compound, space group, theory, remark, result, observed
Cs₂Ti₃Te₆, No. 162, r²SCAN, the magnetic order is undecided, maximum on-site magnetic moment 0.72 Bohr magnetons; net magnetization 0.06 T; magnitude of the spin polarisation P at the Fermi energy 98 %; ferromagnetic stabilization energy relative to the lowest competing magnetic order 0.0 meV per magnetic atom, -
Mn₅Ta₂O₁₂, No. 148, r²SCAN, -, maximum on-site magnetic moment 4.11 Bohr magnetons; net magnetization 0.00 T, -
Ba2CuPdO4, Pmmm, r²SCAN, -, maximum on-site magnetic moment 0.42 Bohr magnetons; net magnetization 0.00 T; magnitude of the spin polarisation P at the Fermi energy 0.0 %; ferromagnetic stabilization energy relative to the lowest competing magnetic order -17 meV per magnetic atom, -
EuCo₂GeSi, No. 107, r²SCAN, the magnetic order is undecided, maximum on-site magnetic moment 6.66 Bohr magnetons; net magnetization 0.00 T; magnitude of the spin polarisation P at the Fermi energy 0.0 %; ferromagnetic stabilization energy relative to the lowest competing magnetic order -1 meV per magnetic atom, -
MnFe₄Co₂, No. 166, r²SCAN, -, maximum on-site magnetic moment 3.29 Bohr magnetons; net magnetization 2.49 T; magnitude of the spin polarisation P at the Fermi energy 52 %; ferromagnetic stabilization energy relative to the lowest competing magnetic order 128.1 meV per magnetic atom, -
ThMnGeO, No. 129, r2SCAN+rVV10, -, maximum on-site magnetic moment 3.72 Bohr magnetons; net magnetization 0.00 T; magnitude of the spin polarisation P at the Fermi energy 0.0 %; ferromagnetic stabilization energy relative to the lowest competing magnetic order -296 meV per magnetic atom, -
AgPtF₆, No. 2, r²SCAN, -, maximum on-site magnetic moment 0.48 Bohr magnetons; net magnetization 0.00 T; ferromagnetic stabilization energy relative to the lowest competing magnetic order -1 meV per magnetic atom, -
Ce₂Mn₂Zn₁₅, No. 166, r²SCAN, -, maximum on-site magnetic moment 3.92 Bohr magnetons; net magnetization 0.00 T; magnitude of the spin polarisation P at the Fermi energy 0.0 %; ferromagnetic stabilization energy relative to the lowest competing magnetic order -17 meV per magnetic atom, -
Cr₇O₁₂, No. 2, r2SCAN+U, -, maximum on-site magnetic moment 2.23 Bohr magnetons; net magnetization 1.10 T; magnitude of the spin polarisation P at the Fermi energy 100 %; ferromagnetic stabilization energy relative to the lowest competing magnetic order 21 meV per magnetic atom, -
NaV₂F₅, No. 44, r2SCAN+U, the magnetic order is undecided, maximum on-site magnetic moment 2.27 Bohr magnetons; net magnetization 0.70 T; ferromagnetic stabilization energy relative to the lowest competing magnetic order 0.0 meV per magnetic atom, -
Ca3PrPd2Zn2, P4/mmm, r²SCAN, 4f moments left out; the magnetic order is undecided, maximum on-site magnetic moment 0.16 Bohr magnetons; magnitude of the spin polarisation P at the Fermi energy 2 %; ferromagnetic stabilization energy relative to the lowest competing magnetic order 0.0 meV per magnetic atom, -
MnTiCl₅, No. 13, r2SCAN+U, the magnetic order is undecided, maximum on-site magnetic moment 4.51 Bohr magnetons; net magnetization 0.40 T; ferromagnetic stabilization energy relative to the lowest competing magnetic order 0.0 meV per magnetic atom, -
YMnAl, No. 189, r²SCAN, -, maximum on-site magnetic moment 4.10 Bohr magnetons; net magnetization 0.28 T; magnitude of the spin polarisation P at the Fermi energy 31 %; ferromagnetic stabilization energy relative to the lowest competing magnetic order -159.2 meV per magnetic atom, -
K2NiF4-type Sr₂MnO₄, -, r²SCAN, -, maximum on-site magnetic moment 2.43 Bohr magnetons; net magnetization 0.00 T; ferromagnetic stabilization energy relative to the lowest competing magnetic order -70 meV per magnetic atom, "ordered moment = 2.42 μB (K2NiF4 type, for Mn, along c, neutron diffraction)"
CsMn₂(PO₄)₂, No. 82, r²SCAN, the magnetic order is undecided, maximum on-site magnetic moment 3.72 Bohr magnetons; net magnetization 0.45 T, -
Rb₂ZnPdF₆, No. 225, r²SCAN, -, maximum on-site magnetic moment 1.40 Bohr magnetons; net magnetization 0.00 T; ferromagnetic stabilization energy relative to the lowest competing magnetic order -23 meV per magnetic atom, -
PrNiO3, Pnma, PBE, 4f moments left out, maximum on-site magnetic moment 0.55 Bohr magnetons; net magnetization 0.14 T; magnitude of the spin polarisation P at the Fermi energy 33 %; ferromagnetic stabilization energy relative to the lowest competing magnetic order 4 meV per magnetic atom, -
LiNbO3-type FeScO₃, -, r2SCAN+U, -, maximum on-site magnetic moment 3.91 Bohr magnetons; net magnetization 0.00 T; ferromagnetic stabilization energy relative to the lowest competing magnetic order -164.7 meV per magnetic atom, "ordered moment = 3.71 μB (for Fe, roughly, at 5 K)"
Ba2Ti5O9, Pmm2, r2SCAN+U, -, maximum on-site magnetic moment 0.68 Bohr magnetons; net magnetization 0.00 T; ferromagnetic stabilization energy relative to the lowest competing magnetic order -50 meV per magnetic atom, -
LaI₂, No. 11, r2SCAN+rVV10, -, maximum on-site magnetic moment 0.40 Bohr magnetons; net magnetization 0.00 T; ferromagnetic stabilization energy relative to the lowest competing magnetic order -3.6 meV per magnetic atom, -
NaCrCl₃, No. 14, r2SCAN+rVV10, -, maximum on-site magnetic moment 3.45 Bohr magnetons; net magnetization 0.44 T; ferromagnetic stabilization energy relative to the lowest competing magnetic order 8 meV per magnetic atom, -
K₂NiO₃, No. 15, r2SCAN+U, -, maximum on-site magnetic moment 1.22 Bohr magnetons; net magnetization 0.00 T; ferromagnetic stabilization energy relative to the lowest competing magnetic order -37 meV per magnetic atom, -
TlGdAgTe₄, No. 129, r2SCAN+rVV10, -, maximum on-site magnetic moment 7.06 Bohr magnetons; net magnetization 0.00 T; magnitude of the spin polarisation P at the Fermi energy 0.0 %; ferromagnetic stabilization energy relative to the lowest competing magnetic order -4 meV per magnetic atom, -
Co3Mn7O16, Pm, r2SCAN+U, -, maximum on-site magnetic moment 3.93 Bohr magnetons; net magnetization 0.79 T; ferromagnetic stabilization energy relative to the lowest competing magnetic order -33 meV per magnetic atom, -
Mo₂FeB₂, No. 127, r²SCAN, -, maximum on-site magnetic moment 2.55 Bohr magnetons; net magnetization 0.00 T; magnitude of the spin polarisation P at the Fermi energy 0.0 %; ferromagnetic stabilization energy relative to the lowest competing magnetic order -88 meV per magnetic atom, -
LiCoF₄, No. 9, r²SCAN, -, maximum on-site magnetic moment 3.01 Bohr magnetons; net magnetization 0.00 T; ferromagnetic stabilization energy relative to the lowest competing magnetic order -40.3 meV per magnetic atom, "LiCoF4 (P21/c): ordered moment = 3.62 μB (for Co, 2 K, neutron powder diffraction)"
Mn₄Ir₆P, No. 139, r²SCAN, -, maximum on-site magnetic moment 3.53 Bohr magnetons; net magnetization 0.00 T; magnitude of the spin polarisation P at the Fermi energy 0.0 %; ferromagnetic stabilization energy relative to the lowest competing magnetic order -278.2 meV per magnetic atom, -
CrSCl, No. 57, r2SCAN+rVV10, -, maximum on-site magnetic moment 2.61 Bohr magnetons; net magnetization 0.00 T; ferromagnetic stabilization energy relative to the lowest competing magnetic order -126.5 meV per magnetic atom, -
CdPd₂F₆, No. 31, r²SCAN, -, maximum on-site magnetic moment 1.32 Bohr magnetons; net magnetization 0.00 T; ferromagnetic stabilization energy relative to the lowest competing magnetic order -141.6 meV per magnetic atom, -
AlCrF₆, No. 74, r²SCAN, -, maximum on-site magnetic moment 2.39 Bohr magnetons; net magnetization 0.00 T; ferromagnetic stabilization energy relative to the lowest competing magnetic order -1 meV per magnetic atom, -
CrSeS, No. 12, r2SCAN+rVV10, -, maximum on-site magnetic moment 2.78 Bohr magnetons; net magnetization 0.00 T; ferromagnetic stabilization energy relative to the lowest competing magnetic order -27 meV per magnetic atom, -
Ta₃Mn₂Fe₂As, No. 99, r²SCAN, -, maximum on-site magnetic moment 1.50 Bohr magnetons; net magnetization 0.19 T; magnitude of the spin polarisation P at the Fermi energy 79 %; ferromagnetic stabilization energy relative to the lowest competing magnetic order 10.2 meV per magnetic atom, -